DFT results

PdPtZn4 [C2/m] by r²SCAN => bulk modulus 149 GPa
AgCu2Ni2Pd [#65] by MACE-MPA-0 (machine-learned potential) => bulk modulus 108 GPa
HfSi [#225] by r²SCAN => bulk modulus 125 GPa
Cr3Te4 [C2/m] by r²SCAN => bulk modulus 53 GPa; vs observed: bulk modulus 43 GPa (powder, synchrotron XRD in diamond anvil cell to 30 GPa)
Pt5Cu [I4/mmm] by PBEsol => bulk modulus 270 GPa
NbTe4W [#8] by r2SCAN+rVV10 => bulk modulus 48 GPa
BRuW [#62] by r²SCAN => bulk modulus 332 GPa
CdDyGa [#189] by r²SCAN => bulk modulus 77 GPa
Ba2Ni2Ge2N [C2/m] by r²SCAN => bulk modulus 56 GPa
CdSe3TeZn3 [#8] by MACE-MPA-0 (machine-learned potential) => bulk modulus 46 GPa
Ag7MgZn4 [#2] by r²SCAN => bulk modulus 97 GPa
MnP2Ti6 [#189] by r²SCAN => bulk modulus 142 GPa